Calculated properties

formula, space group, system, method, remark, result, observed
Ca₂GaGeN, No. 11, -, HSE06 + SOC, -, Seebeck coefficient S of the undoped material at room temperature along the principal axis of lowest conductivity 92 uV/K; Seebeck coefficient S of the undoped material at 600 K along the principal axis of lowest conductivity 6 uV/K; Seebeck coefficient S of the undoped material at 900 K along the principal axis of lowest conductivity -38 uV/K, -
Sc₂Zr₃Sn₄, No. 14, 119Sn Mössbauer parameters, DFT (r2SCAN), -, mean IS (vs. CaSnO₃ or SnO₂) 1.79 mm/s, -
NaAl(CN₂)₂, No. 60, -, hybrid DFT (HSE06), -, calculated Eg^dir 4.95 eV; calculated energy gap including spin-orbit interaction 4.95 eV, -
C9H9NNaO7PS, P-1, -, r2SCAN + SOC, -, spin-splitting energy ΔE (VB) 0.00 meV; spin-splitting parameter α of the valence band 0.00 eV Å; spin splitting ΔCB 0.00 meV; spin-splitting coefficient αCB 0.00 eV Å, -
Nb₄CrMoB₄, No. 83, -, PET-OMat-S (machine-learned potential), without LO-TO splitting, highest-frequency Γ mode without LO–TO splitting 638 cm⁻¹, -
BiZnO₃, No. 146, -, DFT (r2SCAN), -, ΔE_hull 116 meV/atom; E_coh 3.65 eV atom⁻¹; density ρ 8.44 g/cm3; ΔEf with SOC -1.104 eV atom⁻¹, -
strontium nitride fluoride, No. 160, -, r2SCAN + SOC, -, r2SCAN Eg w/ SOC 1.80 eV, -
Mg₂Pt₃O₈, No. 12, "Pt self-interstitial (Ptᵢ), Δμ from equilibrium with the host's decomposition products", r2SCAN with HSE06 band edges, further charges may be stable, defect formation enthalpy with the Fermi energy at midgap 5.59 eV, -
Mn3FeNi2, P4/mmm, -, vdW-DF-cx, "doubtful: the cells may be in different spin or electronic states, so their differences needn't come from the stated change", net spin moment 2.42 μ_B/atom, -
melt-quenched amorphous Si₀.₅₈Al₀.₃₃Sr₀.₀₉O₁.₁₂N₀.₄₂, -, -, r2SCAN+rVV10, a learned potential made the glass, density ρ 2.98 g/cm3, -
C₆H₉N₃O₅S, No. 9, -, hybrid DFT (HSE06), -, calculated Eg^dir 5.31 eV; calculated energy gap including spin-orbit interaction 5.29 eV, -
Bi₃FeO₇, No. 4, -, r2SCAN+U and PBEsol+U, signs depend on the cell's orientation, e34 coefficient -0.10 C m⁻²; e36 coefficient 0.05 C m⁻², -
BaAl2S4, P4/nbm, -, r2SCAN+rVV10, -, ΔE_hull 6 meV/atom; E_coh 4.88 eV atom⁻¹; density ρ 3.01 g/cm3, -
LaPdZn₃, No. 63, -, DFT (r2SCAN), -, imaginary part of the dielectric constant due to interband transitions at 3 eV 6.9; imaginary part of the dielectric constant due to interband transitions at 5 eV 6.3, -
CrB2, R-3m, -, DFT (r2SCAN), -, maximum local magnetic moment 1.79 Bohr magnetons; Js 0.00 T; magnitude of the spin polarisation of the Fermi-level density of states 0.00 %; ferromagnetic stabilization energy relative to the lowest competing magnetic order -48 meV per magnetic atom, "CrB2 (hexagonal C32 (AlB2-type), P6/mmm): ordered moment 0.5 μB (single crystal, for Cr, neutron scattering)"
ordered K₀.₅Na₀.₅ICl₂, No. 2, -, r2SCAN+D4, -, "maximum phonon frequency at Γ (simulation cell) 265.5 cm⁻¹; E_mix (ref. KICl₂ and NaICl₂, both C2/c) 2.458 meV/atom", -